Reported measurements

As measured, BaRuO3 (P63/mmc, 20 atoms per cell, synchrotron X-ray powder diffraction) is found to have a unit cell volume of 270.5 Å³.
As measured, TbGa3Os (Pm-3m, Z = 3, diffraction) is found to have a unit cell volume of 263.1 Å³.
As measured, La2C3 (Pu2C3 type, I-43d, 40 atoms per cell) is found to have a unit cell volume of 685.8 Å³.
As measured, LaAlO3 (R-3c, hexagonal axes, Z = 6, diffraction) is found to have a unit cell volume of 325.6 Å³.
As measured, Ca2Fe22O33 (R32, hexagonal axes, Z = 3, diffraction) is found to have a unit cell volume of 1958 Å³.
As measured, ThRu4B4 (LuRu4B4 type, I41/acd, 72 atoms per cell) is found to have a unit cell volume of 860.9 Å³.
ZnH10C4SN2O3 (P212121, Z = 4, 273 K, diffraction) was studied experimentally, and its unit cell volume equals 736.5 Å³.
As measured, CsB3H2O5F2 (P21/c, Z = 4, 300 K, diffraction) is found to have a unit cell volume of 680 Å³.
As measured, Cr (Im-3m, 2 atoms per cell) is found to have a unit cell volume of 23.89 Å³.
In2Pd8Se (P4/mmm, Z = 1, powder diffraction) was studied experimentally, and its unit cell volume equals 175.6 Å³.
GeTe (rhombohedral, R3m, Z = 3, 298 K, hexagonal axes) was studied experimentally, and its unit cell volume equals 160.5 Å³.
As measured, TiH2 (CaF2 type, Fm-3m, Z = 4) is found to have a unit cell volume of 88.36 Å³.